Calculated properties

CsAlSe₂ (C2/c, No. 15), (001) face, d_slab = 5.5 Å by PBEsol → surface EA 2.23 eV
Hf₂Co (I4/mcm, No. 140) by r2SCAN → electrical resistivity at 300 K 83.2 μΩ·cm
Ni3In2Sn (R32) by r2SCAN (remark: doubtful) → alloy formation enthalpy from the P63/mmc parent compounds NiSn and NiIn -5.981 meV/atom
LiAl(SO₄)₂ (C2/m, No. 12) by r2SCAN → unsigned quadrupole coupling constant (QCC) of Al 4.07 MHz, highest NQR transition frequency for Al 1.17 MHz, V_zz(S) -3.16 ×10²¹ V/m², S quadrupolar asymmetry parameter η_Q 0.41, unsigned quadrupole coupling constant (QCC) of S 5.30 MHz, highest NQR transition frequency for S 2.72 MHz
U₂Cm₃O₁₀ (Cm, No. 8) by HSE06 → theoretical electronic band gap 2.19 eV
YAgSe₂ (R-3m, No. 166), at the lattice parameters of ScAgSe₂ by HSE06 → theoretical minimum direct energy gap 2.751 eV
Hg₃CdS₄ (Pmn2₁, No. 31), interstitial Hg (Hgᵢ), in the growth environment that most promotes this defect by r²SCAN+rVV10 with HSE06 band edges (remark: further charges may be stable) → E_form at the VBM (q = +2) -0.16 eV, E_form at the VBM (q = +1) 0.71 eV, E_form at the VBM (q = 0) 1.59 eV
CsVCl₆ (C2/m, No. 12) by PET-OMAD-S (machine-learned potential) → lowest ω_opt(Γ) (< 0 if imaginary) 38.83 cm^-1
K₂Ti₄O₉ (C2/m, No. 12) by r2SCAN → K-projected ⟨ω_ph⟩ 121 cm^-1, Ti-projected ⟨ω_ph⟩ 329 cm^-1, O-projected ⟨ω_ph⟩ 432 cm^-1
Ti₄Nb₂C₃As₃ (C2/c, No. 15) by r2SCAN → V_zz(Nb) 1.01 ×10²¹ V/m², Nb quadrupolar asymmetry parameter η_Q 0.52, unsigned quadrupole coupling constant (QCC) of Nb 7.82 MHz, highest NQR transition frequency for Nb 1.27 MHz
ZrIr2Pd (P4/mmm) by r2SCAN → Re(ε) at 633 nm 8.9, ε″(633 nm) 20
YSc₃Al₂N₆ (P2/m, No. 10) by PBEsol (remark: without LO-TO splitting) → ω_max(Γ) 713 cm^-1
hexagonal MoTe₂ (0001)/orthorhombic BaCl₂ (001) by r²SCAN+rVV10 → W_sep 0.285 J m-2, minimum distance across the interface d_min 3.54 Å, interfacial dipole -0.0821 eV
La₃Zn₉Ga₂ (Immm, No. 71) by r2SCAN → number of electrons in occupied 5d states per La atom 2.9, occupied La 5d band center relative to the Fermi level -2.11 eV, number of electrons in occupied 4f states per La atom 0.2, occupied La 4f band center relative to the Fermi level -1.43 eV, number of electrons in occupied 3d states per Zn atom 9.9, occupied Zn 3d band center relative to the Fermi level -7.35 eV
Mn₃Cu₃Se₈ (R-3m, No. 166), collinear up-up-down state by HSE06 → theoretical electronic band gap 0.00 eV
LiY2AlO (P4/mmm) by r2SCAN → bare Drude plasma energy 1.89 eV, lowest unscreened intraband plasma energy over electric-field directions 1.60 eV, lowest plasmon energy 11.19 eV, solar energy absorption of an opaque layer 53 %, T_vis of a 10 nm film 35 %, spectral width of the indefinite-permittivity range 0.00 eV
VPd₂Au (Cmcm, No. 63) by r2SCAN → bulk resistivity times mean free path along the axis where the product is largest 27.1 ×10⁻¹⁶ Ω m²
Ga2TaO5 (P1) by r2SCAN → density 7.08 g cm⁻³, energy relative to competing phases 26 meV/atom
In₂PaBr₆ (P2₁/c, No. 14) by r²SCAN+rVV10 → effective mass of electrons 19.00 mₑ
BaCuSi (P2₁3, No. 198), (201) face by r²SCAN+rVV10 → E_surf 0.85 J m-2
Zn₃SeTe₂ (C222, No. 21) by PET-OMAD-S (machine-learned potential) → bulk modulus B 57 GPa
YSF (C2/m) by r2SCAN → n-type DOS effective mass 1.1 mₑ, conduction-band effective DOS at 300 K 2.7e+19 cm⁻³, ΔE to next CB 0.88 eV, hole effective mass m_h* 1.2 mₑ, m*_DOS,h 2.1 mₑ, valence band effective density of states N_v at 300 K 7.5e+19 cm⁻³
Ba₄P₂O (Cmce, No. 64), (131) face by r2SCAN → E_surf 0.52 J m-2
TaNbC (Pnma, No. 62) by r2SCAN → bulk modulus B 255 GPa
amorphous Hf₂₃Zr₇.₈Al₃O₆₆.₂ by r²SCAN+rVV10 (remark: a learned potential made the glass; this method failed its lab check; its conductivities tend to be low) → Allen–Feldman (AF) thermal conductivity at T = 300 K 0.856 W m-1 K-1, coefficient of thermal diffusivity at 300 K 0.340 mm²/s
FeAu₂ScO₆ (C2/c, No. 15) by r²SCAN+U shifted to the HSE06 gap → refractive index in the long-wavelength limit 2.48, ε_∞ 6.13, RI at 589 nm 2.67, double refraction at long wavelengths 0.528, double refraction for 589 nm light 0.674, direct-transition absorption onset at α = 1 × 10⁴ cm⁻¹ 2.56 eV
UC₁₀O₂N₂H₁₀Cl₄ (P-1, No. 2) by r²SCAN+rVV10 → E_above_hull 181 meV/atom, cohesive energy of the solid 4.99 eV/atom, density 2.60 g cm⁻³, formation energy E_f calculated with spin–orbit coupling (SOC) -0.613 eV/atom
PdAg₂Au (P4/mmm, No. 123) by r2SCAN → Re(ε) at 633 nm -10, ε″(633 nm) 13
MgCuP (P4/nmm, No. 129) by HSE06 → theoretical minimum direct energy gap 1.160 eV, m_h* (harmonic average over directions) 0.192 mₑ, polycrystalline shear modulus in the Voigt-Reuss-Hill approximation 49.68 GPa, Young's modulus (Voigt–Reuss–Hill average) 127.1 GPa, C11 184.5 GPa, C12 24.82 GPa
Ba₃SrNb₂O₉ (P-3m1, No. 164), +2.4% biaxial strain parallel to (0001) by r2SCAN → atomic volume 16.0 Å3/atom; vs measured: unstrained Ba3SrNb2O9 (P63/mmc): volume = 16.33 Å³/atom (diffraction)
WNi₂ (Immm, No. 71) by r2SCAN → V_zz(W) -3.39 ×10²¹ V/m², W quadrupolar asymmetry parameter η_Q 0.03, V_zz(Ni) 2.83 ×10²¹ V/m², Ni quadrupolar asymmetry parameter η_Q 0.80, unsigned quadrupole coupling constant (QCC) of Ni 11.1 MHz, highest NQR transition frequency for Ni 6.09 MHz
Ba₃Sc₂F₁₂ (P4/mbm, No. 127) by r2SCAN → theoretical electronic band gap 6.85 eV